DFT results

1. Mg2Hf2Pt3 in Cm: DFT-PBEsol (remark: doubtful: it relaxed to a cell whose proportions differ from the given one's by over 8%) calculated band gap 0.00 eV
2. Ta4AuC2As(11-20) surface in P-6m2, film thickness 8.1 Å: HISS calculated band gap 0.00 eV
3. Rb2PtCl2F4 in I4/mmm: DFT-HSE06 calculated band gap 3.34 eV
4. RbCeZnTe3 in Cmcm: DFT-HSE06 calculated band gap 2.28 eV
5. C18H26Mo4N6O14 in P-1: r2SCAN+rVV10 calculated band gap 2.84 eV
6. CuS2Cl in P21/c: DFT-HSE06 calculated band gap 1.86 eV
7. SrNb2V2O11 in R-3m: DFT-HSE06 calculated band gap 3.58 eV; vs observed: SrNb2V2O11 (Cm): band gap = 2.01 eV (powder, UV-vis diffuse reflectance)
8. MgFe22B6 in Fm-3m: DFT-r2SCAN calculated band gap 0.00 eV
9. InSnMoO6 in P42nm: DFT-HSE06 calculated band gap 2.29 eV
10. Hf3O in R-3c: HISS calculated band gap 0.00 eV
11. Li3Cu6Al in P21/m: DFT-PBEsol calculated band gap 0.00 eV
12. YPdF5 in P-1: DFT-HSE06 calculated band gap 3.77 eV
13. Cr3Rh3S8 in P-1: DFT-HSE06 calculated band gap 0.00 eV
14. Sr2PrSbO6 in P21/c: DFT-r2SCAN (remark: 4f levels left out) calculated band gap 4.40 eV
15. TlSrMnCl6 in P-3: DFT-HSE06 calculated band gap 1.64 eV
16. CsUNb2O8 in P-3m1: DFT-HSE06 calculated band gap 3.75 eV
17. Ge4Te3Se in P2/c: r2SCAN+rVV10 calculated band gap 0.32 eV
18. α-cristobalite SiO2 in P41212, uniaxial ε_[001] = +3%, ε⊥ = 0: DFT-HSE06 calculated band gap 7.36 eV; vs observed: unstrained SiO2 (phase not stated): band gap = 9.0 eV (indirect)
19. HfZrPd2Ge4 in P4mm: DFT-HSE06 calculated band gap 0.00 eV
20. YCo2BP in I4mm: DFT-r2SCAN calculated band gap 0.00 eV
21. Al4NP3 in R3m: r2SCAN+D3(BJ)-ATM calculated band gap 0.91 eV
22. PmMo3(BO3)4 in R32: r2SCAN+U (remark: 4f levels left out) calculated band gap 4.25 eV
23. Ag3F5 in C2/m: DFT-HSE06 calculated band gap 0.18 eV
24. MgTe in I-43m: an optimally tuned hybrid with spin-orbit coupling calculated band gap 4.35 eV; vs observed: MgTe (F-43m): band gap = 3.6 eV